First-principles data

With DFT-r2SCAN, we obtain for Pb2LuAl3O8 (Pn-3m) an average electron effective mass of 0.74 mₑ.

With r2SCAN+rVV10, we obtain for InOBr (Pmmn) (at 600 K) a κL of 2.2 W/(m K), a lattice thermal conductivity κl in the absence of isotopic disorder of 2.2 W/(m K), a κ_lat (grain size 100 nm) of 1.8 W/(m K), a lattice thermal diffusivity (D_lat) of 1.2 mm²/s, an isochoric volumetric heat capacity of 1.88 MJ/(m³ K) and a heat-capacity-weighted anharmonic linewidth (% of frequency) of 6.4.

Calculations on Zr3PdPt2Zn3 (P-62m, hexagonal) with DFT-r2SCAN yield an optical reflectivity R at 450 nm of 53 %, an optical reflectivity R at 550 nm of 57 %, an optical reflectivity R at 633 nm of 56 % and an optical reflectivity R at 650 nm of 56 %.

Calculations on GdFeTeO6 (P-31c, trigonal) with r2SCAN+U shifted to the HSE06 gap yield a direct absorption edge (α = 1 μm⁻¹) of 3.91 eV, a calculated optical absorption onset relative to Eg of 0.06 eV, a direct absorption edge (α = 10 μm⁻¹) of 4.64 eV, a linear absorption coefficient (direct transitions, 589 nm) of 0.00 per μm and a η_max of an ideal 0.5 μm thick solar cell (direct transitions only) of 0.1 %.

With r2SCAN+rVV10, we obtain for amorphous ZnO–Ga2O3–SiO2 (70.8 mol% ZnO, 12.4 mol% Ga2O3, 16.9 mol% SiO2) (remark: a learned potential made the glass) a density ρ of 4.84 g/cc.

Calculations on Sc3TiSn2C2 (P3m1, trigonal) with DFT-r2SCAN yield a DOS(EF) of 0.40 per eV per atom.

With DFT-r2SCAN, we obtain for K2Rh2SnO6 (C2/m, monoclinic) a calculated lowest direct bandgap of 2.22 eV and a calculated band gap with SOC of 2.12 eV.

With DFT-r2SCAN, we obtain for Nb2Se (C2/m, monoclinic) (at 300 K) a median phonon group velocity (heat-carrying modes, minimum-κ direction) of 1.7 km/s and a median τ of heat-carrying phonons along the direction of lowest κ of 15 ps.

With DFT-r2SCAN, we obtain for VMo2S4 (C2/c, monoclinic) a single-crystal elastic constant C46 of 11.2 GPa.

With DFT-r2SCAN, we obtain for Sc4C (P-3m1, trigonal) a C-site Vzz of 0.52 ×10²¹ V/m² and an EFG asymmetry parameter η at the C site of 0.00.

Calculations on Nb on Mo's site in 3R-MoSe2 (R3m) (in the growth that favours it most) with r2SCAN+rVV10 with HSE06 band edges yield a defect formation energy ΔHD,q (q = 0, EF = EV) of 0.25 eV and a defect formation energy ΔHD,q (q = -1, EF = EV) of 0.34 eV.

With DFT-r2SCAN, we obtain for Ni2BeZn (P4/mmm, tetragonal) an electrical resistivity due to phonon scattering at 300 K in the direction of highest conductivity, calculated with r²SCAN of 3.18 μΩ-cm, a ratio of the largest to the smallest principal resistivity calculated with r2SCAN of 1.71, a r2SCAN electron-phonon resistivity at 77 K in the Ziman approximation of 0.52 μΩ-cm, a temperature coefficient of the phonon-limited resistivity at 300 K in r2SCAN of 0.395 % per K, an electron transport lifetime τtr at 300 K (Drude model, r2SCAN) of 25.7 fs and a r2SCAN plasma frequency of 6.57 eV.

With DFT-r2SCAN, we obtain for Sc4NiAu2Zn (R-3m) a distance between the nearest scandium and nickel atoms of 2.74 angstrom, a distance between the nearest scandium and gold atoms of 2.81 angstrom and a distance between the nearest scandium and zinc atoms of 2.92 angstrom.

Calculations on Cd2ZnTeO6 (R3, rhombohedral) with DFT-r2SCAN yield a cell volume per atom of 11.8 Å3/atom.

With DFT-r2SCAN, we obtain for Zr3NbC4 (Cmmm, orthorhombic) a single-crystal elastic constant C44 of 181 GPa, a single-crystal elastic constant C55 of 204 GPa and a single-crystal elastic constant C66 of 182 GPa.

With DFT-r2SCAN, we obtain for CaEu2YbAs2O (Immm, orthorhombic) a distance between the nearest calcium and oxygen atoms of 2.28 angstrom, a distance between the nearest ytterbium and oxygen atoms of 2.29 angstrom, a distance between the nearest europium and oxygen atoms of 2.73 angstrom and a distance between the nearest ytterbium and arsenic atoms of 3.09 angstrom.

With r2SCAN+U, we obtain for BaNiTeO6 (P312, trigonal) an average LO phonon energy of 41 meV.

Calculations on a neutral selenium vacancy defect (Vac_Se) (site 2 of 2) in Sc4GeTeSe2 (P2/m, monoclinic) (32-atom cell, from the pure elements) with SOGGA11 (remark: doubtful: it includes the strain energy of another functional's geometry) yield a defect formation enthalpy ΔHf of 3.72 eV.

With DFT-r2SCAN, we obtain for Fe4Pd5Cu (P4/mmm, tetragonal) an ε2 at 3 eV excluding the intraband (Drude) term of 12 and an ε2 at 5 eV excluding the intraband (Drude) term of 5.7.

With r2SCAN + spin-orbit coupling, we obtain for valence-band holes in TlAs2O6 (P-31m, trigonal) a thermopower at 300 K for a doping level of 1e+18 cm⁻³ of 678 μV K⁻¹, a thermopower at 300 K for a doping level of 1e+19 cm⁻³ of 481 μV K⁻¹, a thermopower at 300 K for a doping level of 1e+20 cm⁻³ of 288 μV K⁻¹ and a thermopower at 300 K for a doping level of 1e+21 cm⁻³ of 126 μV K⁻¹.

Calculations on ilmenite NiTiO3 (R-3) (+2% uniaxial strain along [0001]) with MACE-MPA-0 (machine-learned potential) yield a cell volume per atom of 10.6 Å3/atom. Experimentally, unstrained NiTiO3 (R-3) has a volume of 10.08 Å³/atom (diffraction).

With r2SCAN+rVV10, we obtain for C15H18ClF2NO (C2, monoclinic) a density of states effective mass for electrons of 3.4 mₑ, a NC (300 K) of 1.6e+20 cm⁻³, an energy separation between the two lowest conduction bands of 0.14 eV, a hole effective mass mp* of 24 mₑ, a valence band DOS mass of 14 mₑ and an effective density of states in the valence band at 300 K of 1.4e+21 cm⁻³.

With r2SCAN+rVV10, we obtain for Cs2Ni3S4 (P6_3/mmc, hexagonal) (at 600 K) a lattice contribution to the thermal conductivity along a within one grain of size 100 nm of 1.9 W/(m K), an intragranular κ_lat along the b axis (grain size 100 nm) of 1.9 W/(m K) and a lattice thermal conductivity κL of an individual 100 nm crystallite along the c axis of 0.36 W/(m K).

With SevenNet-l3i5 (machine-learned potential), we obtain for MnGaAl (P42/mmc) a bulk elastic modulus of 102 GPa.

Calculations on K2Mn3Cl8 (C2/m, monoclinic) with r2SCAN+U+rVV10 yield a F_vib including zero-point energy at 50 K of 27 meV per atom, a F_vib including zero-point energy at 100 K of 22 meV per atom, a F_vib including zero-point energy at 200 K of 1 meV per atom, a F_vib including zero-point energy at 298 K of -32 meV per atom, a F_vib including zero-point energy at 600 K of -176 meV per atom and a F_vib including zero-point energy at 1000 K of -427 meV per atom.

Calculations on InAsSe (Pnma, orthorhombic) with r2SCAN+rVV10 yield an E_exf of 21.8 meV/Å² and a non-dispersion part of the exfoliation energy of 7.37 meV/Å².

Calculations on Hf5RhSb2 (I4/mcm, tetragonal) with DFT-r2SCAN yield a minimum Hf–Hf interatomic distance of 2.78 angstrom, a minimum Rh–Rh interatomic distance of 2.78 angstrom, a distance between the nearest hafnium and rhodium atoms of 2.79 angstrom and a distance between the nearest hafnium and antimony atoms of 2.89 angstrom.

Calculations on La8YMg2 (C2/m, monoclinic) with DFT-r2SCAN yield a total magnetic moment per atom of 0.00 μB/atom.

Calculations on a selenium vacancy defect (Vac_Se) in Ba2TeSe2 (I4/mmm, tetragonal) with r2SCAN+rVV10 with HSE06 band edges (remark: further charges may be stable) yield an E_ZPL (electron capture, initial charge +2) of 1.77 eV, a dFC (electron capture, initial charge state +2) of 0.97 eV, an average phonon energy for electron capture in charge state +2 of 18 meV, a lower bound on the Huang–Rhys factor S for electron capture in charge state +2 of 53.9, a classical barrier for electron capture by multiphonon emission at a center of charge +2 of 0.17 eV and an Eem (radiative e⁻ capture, initial charge +2) of 0.80 eV.

Calculations on a lanthanum-on-tungsten substitution (La_W) in 2H-tungsten diselenide (P6_3/mmc, hexagonal) with DFT-HSE06 (remark: further charges may be stable) yield an E_ZPL (electron capture, initial charge 0) of 1.08 eV, a dFC (electron capture, initial charge state 0) of 0.10 eV, an average phonon energy for electron capture in charge state 0 of 19 meV, a lower bound on the Huang–Rhys factor S for electron capture in charge state 0 of 5.5, a classical barrier for electron capture by multiphonon emission at a center of charge 0 of 2.32 eV and an Eem (radiative e⁻ capture, initial charge 0) of 0.98 eV.

With DFT-HSE06, we obtain for a neutral Bi-on-Zr antisite (4-fold site) in Zr6SnBi2 (P31m) (27-atom cell) an electronic density of states near the Fermi level (within about 0.4 eV) of 0.453 states/eV per atom.

With r2SCAN+D3(BJ), we obtain for TaW2S6 (Cm, monoclinic) an a of 12.28 angstrom, a lattice constant b of 3.230 angstrom, a c-axis length of 9.617 angstrom, a density ρ of 7.475 g/cc, a mean nearest-neighbour distance of 2.411 angstrom and an angle between the a and c axes of the conventional cell of 120.3 deg.